DFT results

Crystal, Space group, Case, Functional, Remark, Volume [Å³/atom], expt.
TaAgO₃, "Pm-3m, cubic", -, r²SCAN+rVV10, -, 12.3, TaAgO3 (R3c): volume 12.10 Å³/atom (diffraction)
zinc-blende GaAs, F-43m, at 8 GPa, GGA-PBEsol, -, 20.7, GaAs (F-43m) at ambient pressure: volume 22.59 Å³/atom (diffraction)
hcp Cd, P63/mmc, at 1 GPa, MS2, -, 20.9, Cd (P63/mmc) at ambient pressure: volume 21.59 Å³/atom (diffraction)
HfMgTl₂Se₄, "C2/c, monoclinic", -, r²SCAN+rVV10, -, 25.6, -
rock-salt ScAs, "Fm-3m, cubic", -, GGA-PBEsol, -, 19.9, volume 20.39 Å³/atom (diffraction)
hcp Li, "P6₃/mmc, hexagonal", -, GGA-PBEsol, -, 20.2, "volume 21.34 Å³/atom (78 K, diffraction)"
Hf₂Ge, "I4/mcm, tetragonal", at 9 GPa, SevenNet-0 (machine-learned potential), -, 18.4, -
Ga₃Li, "P6₃/mmc, hexagonal", -, r²SCAN, -, 16.3, -
In₂MgS₄, "I-4, tetragonal", -, GGA-PBE, -, 26.4, In2MgS4 (Fd-3m): volume 21.80 Å³/atom (diffraction)
AgLiF₄, "C2/m, monoclinic", -, r²SCAN, -, 12.2, -
Mg₉CuO₁₀, "C2/m, monoclinic", -, r²SCAN, -, 9.3, -
GaLuS₂, "R3m, rhombohedral", -, r²SCAN, -, 23.4, -
HfSO₇Se, "Pmn2₁, orthorhombic", -, r²SCAN, -, 15.4, -
Ga₄YLa₂Cl, "I4/mcm, tetragonal", -, GGA-PBE, -, 22.9, -
MnOF, "P4₁2₁2, tetragonal", -, HSE, -, 10.6, -
SiGeC₁₄, "Imm2, orthorhombic", -, GGA-PBE, -, 7.1, -
beta-PbO₂, -, -, GGA-PBEsol, -, 14.2, volume 13.87 Å³/atom (diffraction)
Cs2PbCl2F4, I4/mmm, -, r²SCAN+rVV10, -, 23.3, -
ReGdH₄, "Cmcm, orthorhombic", -, r²SCAN, -, 9.3, -
TiClF₃, "P6₃/m, hexagonal", -, r²SCAN+rVV10, -, 16.5, -
GaScN₂, "P3m1, trigonal", -, GGA-PBEsol, -, 12.8, -
tetragonal Pt₂Si, -, -1.5% biaxial strain in the (001) plane, revPBE, -, 15.7, unstrained Pt2Si (I4/mmm): volume 15.49 Å³/atom (diffraction)
AlP₂, "P6/mmm, hexagonal", -, AM05, -, 14.8, -
SnCuLiSe₃, "Cm, monoclinic", -, HSE, -, 24.6, -
AlLaGe, "I4₁md, tetragonal", -, GGA-PBE, -, 23.9, volume 23.23 Å³/atom (diffraction)
Cd₂Zr₆O, "Fm-3m, cubic", -, r²SCAN, -, 20.0, -
Cr₂FeO₇, "P1, triclinic", -, r²SCAN+U, -, 14.9, -
LiReO4, F-43m, -, r²SCAN, -, 25.0, LiReO4 (P-1): volume 14.47 Å³/atom (diffraction)
Rb₂N₃Br, "Pmc2₁, orthorhombic", -, r²SCAN, -, 24.5, -
CuPdH₂, "P4/mmm, tetragonal", -, r²SCAN, -, 8.0, -
In₃Ag, "P-3m1, trigonal", -, SevenNet-0 (machine-learned potential), doubtful: it relaxed to a cell whose proportions differ from the given one's by over 8%, 24.8, -
HgCuSeI, "Pna2₁, orthorhombic", -, HSE06+D3, -, 26.9, -